Computed values

With DFT (r2SCAN), we obtain for M'-fergusonite HoTaO₄ a single-crystal elastic constant C11 of 336 GPa, a single-crystal elastic constant C12 of 97.1 GPa, a single-crystal elastic constant C13 of 131 GPa, a single-crystal elastic constant C22 of 205 GPa, a single-crystal elastic constant C23 of 99.7 GPa and a single-crystal elastic constant C33 of 340 GPa.
With DFT-PBEsol, we obtain for PrMnSi (praseodymium manganese silicide) (space group P4/nmm) (in the PrRhSi lattice) a density of states N(E) averaged over approximately EF ± 0.2 eV of 2.662 states/eV per atom, a spin polarisation near the Fermi level of 37.88 % and a largest atomic spin magnetic moment of 1.991 μ_B. Experimentally, unstrained PrMnSi (Pmmn) has an ordered moment of 2.86 μB (for Mn, 2 K, neutron powder diffraction).